formula; symmetry; system; measured; functional; result
B4 ZnO; -; -; volume = 11.90 Å³/atom (298 K, diffraction), density = 5.66 g/cm³ (hexagonal), bulk modulus = 141.4 GPa, heat capacity = 40.25 J/(mol K) (zincite, 298 K); r²SCAN; "volume at 300 K 11.90 Å³/atom; density at 300 K 5.68 g/cm³; static bulk modulus 150 GPa; bulk modulus at 0 K 146 GPa; bulk modulus at 300 K 146 GPa; heat capacity at constant pressure at 300 K 40.2 J/(mol K)"
orthorhombic Co2Ru3Ni; Amm2, #38; +3% biaxial strain in the (100) plane; -; PBEsol+DMFT; electronic heat capacity coefficient γ 38.610 mJ/(mol K²)
cubic FeSc3O; Pm-3m, #221; -; -; PBEsol+DMFT; electronic heat capacity coefficient γ 74.60 mJ/(mol K²)
tetragonal GdSrNa2F8; I-4m2, #119; -; -; r²SCAN; "energy above hull 67 meV/atom; cohesive energy 4.72 eV/atom; states at Fermi level 0.63 per eV per atom; unenhanced Sommerfeld coefficient 17.8 mJ/(mol K²); density 4.32 g/cm³"
hexagonal Pr2CBr; P63/mmc, #194; -; -; r²SCAN; "energy above hull 0.0 meV/atom; states at Fermi level 0.40 per eV per atom; unenhanced Sommerfeld coefficient 3.72 mJ/(mol K²); density 6.45 g/cm³"
Pd4Ag3Au4; Immm; -; -; r²SCAN; "energy above hull 40 meV/atom; cohesive energy 3.60 eV/atom; states at Fermi level 0.36 per eV per atom; unenhanced Sommerfeld coefficient 9.2 mJ/(mol K²); density 13.95 g/cm³; formation energy with spin-orbit coupling -0.080 eV/atom"
trigonal TiTa2SiC4; P3m1, #156; -; -; PBEsol+DMFT; electronic heat capacity coefficient γ 12.528 mJ/(mol K²)
orthorhombic Rh5Hf; Cmmm, #65; -; -; r²SCAN; "energy above hull 32 meV/atom; cohesive energy 6.08 eV/atom; states at Fermi level 1.17 per eV per atom; unenhanced Sommerfeld coefficient 16.62 mJ/(mol K²); density 13.1 g/cm³; formation energy with spin-orbit coupling -0.489 eV/atom"
orthorhombic In2NiLaSi; Imm2, #44; -; -; PBEsol+DMFT; electronic heat capacity coefficient γ 3.405 mJ/(mol K²)
orthorhombic Zn2Y2O5; Pnma, #62; -; -; PET-MAD, harmonic, at constant volume, on a structure that the potential relaxed and DFT didn't; harmonic heat capacity at 298 K by a learned potential 180.9 J/(mol K)
rhombohedral AgMoCl6; R-3, #148; -1% uniaxial strain along [1-100]; -; PBEsol+DMFT; electronic heat capacity coefficient γ 40.144 mJ/(mol K²)
La3GaBr3; Pm-3m; -; -; r²SCAN+rVV10; "energy above hull 0.0 meV/atom; cohesive energy 4.49 eV/atom; states at Fermi level 0.23 per eV per atom; unenhanced Sommerfeld coefficient 3.85 mJ/(mol K²); density 5.29 g/cm³"